DFT results

zinc blende cadmium selenide in F-43m was studied in PBEsol+D3(BJ), where its calculated E_g (direct) equals 0.445 eV. In the lab, it shows a band gap of 1.7 eV (zincblende, 300 K).
Sn3GeSi2N8 in Pm (-0.8% biaxial strain in the (010) plane) was studied in PBE0@PBE, where its calculated E_g (direct) equals 3.308 eV.
Within HSE06@PBE, Rb2PtTe2 in Immm is found to have a calculated E_g (direct) of 2.280 eV.
Within HSE06+D3(BJ), a 2D slab of hafnium titanium sulfide Hf₃TiS₈ (+1% equibiaxial in-plane strain) is found to have a calculated E_g (direct) of 1.549 eV.
Within WC, a 2D slab of GeS (germanium monosulfide) (in the GeSe lattice) is found to have a calculated E_g (direct) of 1.562 eV.
MgGeN₂ (magnesium germanium nitride) in R-3m was studied in PBE0@PBE, where its calculated E_g (direct) equals 4.845 eV. As measured, MgGeN2 (Pna21) has a band gap of 4.28 eV (film, optical transmittance).
Within GW (G0W0@PBE), ScGaAl2N4 in P-42m is found to have a calculated E_g (direct) of 4.610 eV.
Within HSE06@PBE, zinc blende aluminum arsenide in F-43m is found to have a calculated E_g (direct) of 2.773 eV. Experimentally, it has a smallest direct gap of 2.95 eV (zincblende, 300 K).
Na2O in Fm-3m was studied in GW (G0W0@PBE), where its calculated E_g (direct) equals 3.667 eV.
Within rev-vdW-DF2, Ge₂SbAsS₅ in P3m1 is found to have a calculated E_g (direct) of 0.495 eV.
Within PBEsol, the lead tin telluride Pb₃SnTe₄ in P4/mmm is found to have a calculated E_g (direct) of 0.242 eV.
Within PBEsol+D3(BJ), Janus SnSSe in P3m1 ((0001) in-plane biaxial strain of +1%) is found to have a calculated E_g (direct) of 0.854 eV.
antifluorite lithium selenide (-2% [111] uniaxial strain) was studied in WC, where its calculated E_g (direct) equals 3.289 eV.
BN (boron nitride) in P-6m2 was studied in PBE0, where its calculated E_g (direct) equals 6.589 eV. When BN (hexagonal layered, P63/mmc) is measured, the smallest direct gap is 6.36 eV (film, 300 K, photocurrent excitation spectroscopy).
Within PBEsol, diamond-cubic germanium (under 3 GPa) is found to have a calculated E_g (direct) of 0.294 eV.
Within PBE, Be2C in Fm-3m (at 20 GPa) is found to have a calculated E_g (direct) of 4.317 eV.
Within PBEsol, antifluorite Mg2Ge in Fm-3m (at 3 GPa) (remark: doubtful: the gap is so narrow that the bands may be crossed or inverted) is found to have a calculated E_g (direct) of 1.327 eV. Experiment gives Mg2Ge (antifluorite, Fm-3m) at ambient pressure a smallest direct gap of 1.64 eV (E0 transition at k = 0, tentative assignment, electroreflectance).
Within PBE, 4H-silicon carbide (starting from the P63mc structure) is found to have a calculated E_g (direct) of 3.347 eV. When SiC (3C, F-43m) is measured, the smallest direct gap is 6.0 eV (298 K).
Within HSE06, CdZnSeTe in R3m (in the HgZnSeTe lattice) is found to have a calculated E_g (direct) of 0.840 eV.
Within PBE, zinc blende ZnS is found to have a calculated E_g (direct) of 2.016 eV. In the lab, it shows a band gap of 3.54 eV (β, 300 K).
Within GLLB-SC, the gallium aluminum arsenide GaAlAs₂ in P-4m2 is found to have a calculated E_g (direct) of 1.976 eV.
Within HSE06@PBE, the magnesium zirconium nitride MgZrN₂ in Ima2 is found to have a calculated E_g (direct) of 1.201 eV.
In2GaAlN4 in P3m1 (at 3 GPa) was studied in HSE06@PBE, where its calculated E_g (direct) equals 1.629 eV.
Ga₅AlP₄As₂ in Cm ((100) in-plane biaxial strain of -4.5%) was studied in GW (G0W0@PBE), where its calculated E_g (direct) equals 2.035 eV.